Compound, Symmetry, System, Method, Remark, Highest optical phonon frequency at Γ [1/cm], experiment
tetragonal AsBaGaRh2, I4mm, -1% isotropic strain within the (100) plane, r²SCAN, without LO-TO splitting, 266, -
orthorhombic Al4CaNi2Sc, Amm2, -, MACE-MPA-0 (machine-learned potential), without LO-TO splitting, 335, -
tetragonal AgBiIn6, P4/mmm, -, HSE, without LO-TO splitting, 105, -
orthorhombic Mg3MoN4, Pmn2_1, -, GGA-PBEsol, without LO-TO splitting, 869, -
AlB2-type CaSi2, P6/mmm, at 5 GPa, HSE, without LO-TO splitting, 478, "CaSi2 (layered Zintl phase, R-3m) at ambient pressure: highest zone-centre phonon = 415 cm⁻¹ (powder, Raman spectroscopy)"
CsKPbF6, P3m1, -1% biaxial strain in the (0001) plane, r²SCAN, without LO-TO splitting, 509, -
BaScMg2In2, P-3m1, -, PET-OMat-S (machine-learned potential), without LO-TO splitting, 247, -
orthorhombic CrGaSe3, Cmc2_1, -, r2SCAN+rVV10, without LO-TO splitting, 290, -
tetragonal BaGe3Pt, I4mm, -, r²SCAN, without LO-TO splitting, 208, -
monoclinic GeSi7, Cm, -0.8% isotropic strain within the (001) plane, Tersoff (force field), without LO-TO splitting, 538, -
P, R-3m, -, PET-OMat-S+D3(BJ) (machine-learned potential), without LO-TO splitting, 584, "P (orthorhombic A17 black phosphorus, Cmce): highest zone-centre phonon = 467 cm⁻¹ (Raman)"
cubic Ag3Pd, Pm-3m, with the lattice vectors of Ag3Cu, PET-OMAD-S (machine-learned potential), without LO-TO splitting, 209, -
tetragonal CdF2I2Rb2, I4/mmm, -, GGA-PBEsol, without LO-TO splitting, 201, -
AgBS2, R3c, -, r²SCAN, without LO-TO splitting, 961, -
monoclinic AsLa6PSe4, C2/m, -, r²SCAN, without LO-TO splitting, 251, -
tetragonal BiTeY, P4/nmm, -, PET-OMat-S (machine-learned potential), without LO-TO splitting, 143, -
rhombohedral Li7O6Ta, R3, "uniaxially strained by +2.4% along [0001], zero transverse strain", r²SCAN, without LO-TO splitting, 741, -
Pd3Cu2, P4/mmm, -, SevenNet-0 (machine-learned potential), without LO-TO splitting, 202, -
cubic strontium aluminate, Fd-3m, -, GGA-PBEsol, without LO-TO splitting, 751, -
tetragonal Cu2GaPd, P4/mmm, -, MACE-MPA-0 (machine-learned potential), without LO-TO splitting, 205, -
NiAs-type IrSn, -, +1.5% isotropic strain within the (11-20) plane, MACE-MPA-0 (machine-learned potential), without LO-TO splitting, 156, -
tetragonal BrCl5Cs2Po, I4mm, -, r²SCAN, without LO-TO splitting, 276, -
tetragonal AuGaSe2, P4_2/m, +2% isotropic strain within the (110) plane, GGA-PBEsol, without LO-TO splitting, 275, -
trigonal Ba2Cu, P-3m1, -, SOGGA, without LO-TO splitting, 114, -